## PbPtTe (P2₁3, no. 198)
r²SCAN+rVV10, harmonic results
top of the phonon spectrum by r2SCAN: 166 cm⁻¹
vibrational entropy at 298 K by r2SCAN: 128.1 J/(mol K)
most imaginary phonon (negative, or 0 if there is none) by r2SCAN: 0 cm⁻¹
root-mean-square displacement of Te along one axis at 0 K by r2SCAN: 0.0341 Å
mean frequency of Te's vibrations by r2SCAN: 132 cm⁻¹
mean force constant of Te by r2SCAN: 141 N/m

## Ti₆CO₂ (P3̄1m, no. 162)
PBEsol+DMFT results
electronic heat capacity coefficient γ: 23.229 mJ/(mol K²)

## LiHoGe (P6̄2m, no. 189)
r2SCAN results
energy above hull: 0.0 meV/atom
states at Fermi level: 0.04 per eV per atom
unenhanced Sommerfeld coefficient: 0.30 mJ/(mol K²)
density: 6.78 g/cm³

## Ta₅W₃ (P4/mmm, no. 123)
r2SCAN results
isochoric heat capacity (50 K): 63.2 J/(mol K)
isochoric heat capacity (100 K): 141.6 J/(mol K)
isochoric heat capacity (200 K): 182.4 J/(mol K)
isochoric heat capacity (298 K): 191.2 J/(mol K)
isochoric heat capacity (600 K): 197.6 J/(mol K)
isochoric heat capacity (1000 K): 199.2 J/(mol K)

## VBO₄ (P3₁21, no. 152), element: V
r²SCAN+U, harmonic, at constant volume results
harmonic heat capacity at 298 K by r2SCAN+U: 90.6 J/(mol K)

## YB₁₂ (yttrium dodecaboride) (Fm3̄m, no. 225)
r2SCAN results
isochoric heat capacity (50 K): 6 J/(mol K)
isochoric heat capacity (100 K): 32 J/(mol K)
isochoric heat capacity (200 K): 101 J/(mol K)
isochoric heat capacity (298 K): 166 J/(mol K)
isochoric heat capacity (600 K): 265 J/(mol K)
isochoric heat capacity (1000 K): 300 J/(mol K)

## TiTa₂Mn₃ (P4/mmm, no. 123)
r2SCAN results
energy above hull: 12 meV/atom
cohesive energy: 5.17 eV/atom
states at Fermi level: 0.46 per eV per atom
unenhanced Sommerfeld coefficient: 6.48 mJ/(mol K²)
density: 11.52 g/cm³
formation energy with spin-orbit coupling: -0.129 eV/atom

## PdAl₂ (Fm3̄m, no. 225)
r2SCAN results
energy above hull: 39 meV/atom
cohesive energy: 4.39 eV/atom
states at Fermi level: 0.37 per eV per atom
unenhanced Sommerfeld coefficient: 2.58 mJ/(mol K²)
density: 5.18 g/cm³

## YPtIn (P-62m)
r2SCAN results
superconducting gap: 0.42 meV
gap spread: 37 %
London penetration depth: 64 nm
coherence length: 120 nm
Sommerfeld coefficient with phonon enhancement: 10 mJ/(K² mol of formula units)
states of both spins at Fermi level: 0.89 per eV per atom
experiment: Sommerfeld coefficient 6.69 mJ/(mol K²) (roughly, on a single crystal)

## Cu5Si (Cm)
r2SCAN results
energy above hull: 53 meV/atom
cohesive energy: 4.04 eV/atom
states at Fermi level: 0.30 per eV per atom
unenhanced Sommerfeld coefficient: 4.20 mJ/(mol K²)
density: 8.26 g/cm³
experiment: Cu5Si (cubic, P4332): density 7.9 g/cm³

## Ta3W3B4 (Amm2)
r2SCAN results
energy above hull: 5 meV/atom
cohesive energy: 7.88 eV/atom
states at Fermi level: 0.31 per eV per atom
unenhanced Sommerfeld coefficient: 7.4 mJ/(mol K²)
density: 15.77 g/cm³
formation energy with spin-orbit coupling: -0.622 eV/atom

## La₄SiN₂ (Cmcm, no. 63)
r2SCAN results
energy above hull: 58 meV/atom
cohesive energy: 5.37 eV/atom
states at Fermi level: 0.53 per eV per atom
unenhanced Sommerfeld coefficient: 8.75 mJ/(mol K²)
density: 6.29 g/cm³

## PbBi₂Te₄ (R3̄m, no. 166)
r²SCAN+rVV10, quasi-harmonic to first order, at constant pressure, with the electrons' part, if any results
heat capacity at constant pressure at 300 K by r2SCAN: 175.0 J/(mol K)

## Mn₆Si₃Ge (R3m, no. 160), 12 GPa
PBEsol+DMFT results
electronic heat capacity coefficient γ: 78.13 mJ/(mol K²)

## KC₈ (potassium graphite) (Fddd, no. 70)
r2SCAN results
superconducting gap: 0.22 meV
gap spread: 69 %
London penetration depth: 57 nm
coherence length: 410 nm
Sommerfeld coefficient with phonon enhancement: 6.4 mJ/(K² mol of formula units)
states of both spins at Fermi level: 0.21 per eV per atom
experiment: Sommerfeld coefficient 6.273 mJ/(mol K²) (low-temperature specific heat)

## Ir₃Co (R3̄m, no. 166), (112̄0) surface, thickness t = 5.4 Å
PBEsol+DMFT results
remark: doubtful: the k-mesh, or the interpolation on it, may be too coarse
electronic heat capacity coefficient γ: 42.12 mJ/(mol K²)

## Ca2MgS3 (P-3m1)
PET-OMAD-S (machine-learned potential) results
entropy at 298.15 K: 165.84 J/(mol K)

## NaTcO4 (P21/c)
r²SCAN+rVV10, harmonic, at constant volume results
harmonic heat capacity at 298 K by r2SCAN: 112.2 J/(mol K)

## TbB₃O₆ (terbium metaborate) (Ibam, no. 72)
r²SCAN, quasi-harmonic to first order, at constant pressure, with the electrons' part, if any results
heat capacity at constant pressure at 300 K by r2SCAN: 141 J/(mol K)

## BiScIn₂O₆ (R3, no. 146)
r2SCAN results
vibrational entropy (50 K): 18 J/(mol K)
vibrational entropy (100 K): 60 J/(mol K)
vibrational entropy (200 K): 150 J/(mol K)
vibrational entropy (298 K): 225 J/(mol K)
vibrational entropy (600 K): 381 J/(mol K)
vibrational entropy (1000 K): 504 J/(mol K)

## RhTeS₂ (C2/m, no. 12)
PBEsol+DMFT results
electronic heat capacity coefficient γ: 2.856 mJ/(mol K²)

## CaRhIr (Cmcm, no. 63)
r²SCAN, harmonic, at constant volume results
harmonic heat capacity at 298 K by r2SCAN: 71.1 J/(mol K)

## LaCoGeN (P4/nmm, no. 129), (100) surface, thickness t = 3.8 Å
PBEsol+DMFT results
electronic heat capacity coefficient γ: 18.480 mJ/(mol K²)

## FeNiAs (P6̄2m, no. 189)
PBEsol+DMFT results
remark: not the ground state
electronic heat capacity coefficient γ: 40.23 mJ/(mol K²)

## Y₃Ir₈B₆ (Fmmm, no. 69)
r2SCAN results
energy above hull: 0.0 meV/atom
cohesive energy: 7.08 eV/atom
states at Fermi level: 0.16 per eV per atom
unenhanced Sommerfeld coefficient: 6.5 mJ/(mol K²)
density: 13.46 g/cm³
formation energy with spin-orbit coupling: -0.795 eV/atom

## La₂NiRhBi₄ (P4̄m2, no. 115)
r²SCAN+rVV10 results
energy above hull: 72 meV/atom
cohesive energy: 4.34 eV/atom
states at Fermi level: 0.73 per eV per atom
unenhanced Sommerfeld coefficient: 13.84 mJ/(mol K²)
density: 10.05 g/cm³
formation energy with spin-orbit coupling: -0.645 eV/atom

## amorphous Fe67B25P8
r2SCAN results
remark: a learned potential made the glass
vibrational entropy at 300 K: 2.80 k_B per atom
zero-point energy: 53.5 meV/atom

## amorphous Ti62Nb24La14 oxide
r²SCAN+rVV10 results
remark: a learned potential made the glass
vibrational entropy at 300 K: 2.24 k_B per atom
zero-point energy: 71.7 meV/atom

## Cu₄Zn₃ (I4/mmm, no. 139)
r2SCAN results
energy above hull: 38 meV/atom
cohesive energy: 2.92 eV/atom
states at Fermi level: 0.25 per eV per atom
unenhanced Sommerfeld coefficient: 4.20 mJ/(mol K²)
density: 8.63 g/cm³

## α-quartz silica (SiO2) (P3₂21, no. 154), 4.5 GPa
PET-OMAD-S (machine-learned potential) results
entropy at 298.15 K: 41.85 J/(mol K)
experiment: SiO2 (quartz, P3121) at ambient pressure: standard entropy 41.4 J/(mol K) (298 K, calorimetry)

## Cu[B(OH)₄]Cl (P4/n, no. 85)
r2SCAN results
isochoric heat capacity (50 K): 25 J/(mol K)
isochoric heat capacity (100 K): 60 J/(mol K)
isochoric heat capacity (200 K): 109 J/(mol K)
isochoric heat capacity (298 K): 145 J/(mol K)
isochoric heat capacity (600 K): 201 J/(mol K)
isochoric heat capacity (1000 K): 230 J/(mol K)

## RhB (rhodium monoboride) (P6̄m2, no. 187)
r2SCAN results
entropy at 298.15 K: 40.46 J/(mol K)